composition	volume of the unit cell (lab-measured) [Å³]
SmRh6Ge4 (P-6m2, 11 atoms per cell, X-ray diffraction)	169
PrTiGe (P4/nmm, Z = 2, diffraction)	133
MgF2 (tetragonal, P42/mnm, 6 atoms per cell, 298 K)	65
Pb9As4S15 (gratonite, R3m, hexagonal axes, 84 atoms per cell)	2110